First-principles data

According to PBEsol, trigonal ordered In0.5Al0.5Sb (P3m1, no. 156) has a lowest ω_opt(Γ) (< 0 if imaginary) of 34.46 1/cm, a directionally averaged linear coefficient of thermal expansion (CTE) at 300 K of 3.891 ×10⁻⁶ K⁻¹, an in-plane (⊥ c) coefficient of linear thermal expansion at 300 K of 3.588 ×10⁻⁶ K⁻¹, an αc at 300 K of 4.498 ×10⁻⁶ K⁻¹, a Grüneisen coefficient at a temperature of 300 K of 0.454 and a Cp(300 K) of 47.16 J/(mol K). According to PET-OMAD-S (machine-learned potential), rhombohedral InBP2 (R3m, no. 160) has a lowest ω_opt(Γ) (< 0 if imaginary) of 99.58 1/cm, a directionally averaged linear coefficient of thermal expansion (CTE) at 300 K of 5.028 ×10⁻⁶ K⁻¹, an in-plane (⊥ c) coefficient of linear thermal expansion at 300 K of 6.588 ×10⁻⁶ K⁻¹, an αc at 300 K of 1.908 ×10⁻⁶ K⁻¹, a Grüneisen coefficient at a temperature of 300 K of 0.671 and a Cp(300 K) of 81.20 J/(mol K). According to PBEsol, tetragonal ordered Al0.5Ga0.5P (P-4m2, no. 115) has a directionally averaged linear coefficient of thermal expansion (CTE) at 300 K of 3.871 ×10⁻⁶ K⁻¹, a Grüneisen coefficient at a temperature of 300 K of 0.575, a Cp(300 K) of 42.52 J/(mol K) and a S(298.15 K) of 47.54 J/(mol K). At the PBEsol, quasi-harmonic to first order, at constant pressure level, monoclinic Ga2HfO4 (P2/m, no. 10) shows a PBEsol specific heat at constant pressure at 300 K of 137.2 J/(mol K). At the PET-OMAD-S (machine-learned potential) level, orthorhombic CdCl2 (Pnnm, no. 58) shows a lowest ω_opt(Γ) (< 0 if imaginary) of 52.59 1/cm, a directionally averaged linear coefficient of thermal expansion (CTE) at 300 K of 25.02 ×10⁻⁶ K⁻¹, a Grüneisen coefficient at a temperature of 300 K of 1.501, a Cp(300 K) of 74.04 J/(mol K) and a S(298.15 K) of 121.32 J/(mol K). In the lab, CdCl2 (R-3m) shows a standard entropy of 115.3 J/(mol K) (298.15 K, evaluated compilation). In the lab, CdCl2 (hexagonal, R-3m) shows a heat capacity of 74.7 J/(mol K). At the PET-OMAD-S (machine-learned potential) level, rhombohedral NaLiNb2O6 (R3, no. 146) shows a directionally averaged linear coefficient of thermal expansion (CTE) at 300 K of 20.23 ×10⁻⁶ K⁻¹, a Grüneisen coefficient at a temperature of 300 K of 1.574, a Cp(300 K) of 199.4 J/(mol K) and a S(298.15 K) of 200.4 J/(mol K). According to r2SCAN, quasi-harmonic to first order, at constant pressure, with the electrons' part, if any, orthorhombic K3Lu(BO3)2 (Pnma, no. 62) has a heat capacity at constant pressure at 300 K (r2SCAN) of 221 J/(mol K). At the PBEsol, quasi-harmonic to first order, at constant pressure, with the electrons' part, if any level, tetragonal Yb2AlSi2 (P4/mbm, no. 127) shows a PBEsol specific heat at constant pressure at 300 K of 121.0 J/(mol K). According to r2SCAN, quasi-harmonic to first order, at constant pressure, with the electrons' part, if any, tetragonal PrNi2Ge2 (I4/mmm, no. 139) has a heat capacity at constant pressure at 300 K (r2SCAN) of 123.0 J/(mol K). At the PBEsol level, cubic SnTe shows a directionally averaged linear coefficient of thermal expansion (CTE) at 300 K of 18.70 ×10⁻⁶ K⁻¹, a Grüneisen coefficient at a temperature of 300 K of 2.021, a Cp(300 K) of 50.88 J/(mol K) and a S(298.15 K) of 100.08 J/(mol K). As measured, it has a linear thermal expansion coefficient of 21 10⁻⁶/K (cubic, 270 K), a heat capacity of 12.422 cal/(mol K) (298 K) and a standard entropy of 103 J/(mol K) (cubic). At the PBEsol level, orthorhombic NbMo (Cmme, no. 67) shows a lowest ω_opt(Γ) (< 0 if imaginary) of 108.4 1/cm, a directionally averaged linear coefficient of thermal expansion (CTE) at 300 K of 5.709 ×10⁻⁶ K⁻¹, a Grüneisen coefficient at a temperature of 300 K of 1.627, a Cp(300 K) of 47.74 J/(mol K) and a S(298.15 K) of 58.90 J/(mol K). According to PBEsol, harmonic, tetragonal Li2SrAs2 (I4/mmm, no. 139) has a ratio of upper to lower edge frequency of the lowest phonon band gap (PBEsol, 1 if no gap) of 1.39, a ZPE (PBEsol) of 39.2 meV per atom and a vibrational entropy at 298 K (PBEsol) of 154.5 J/(mol K).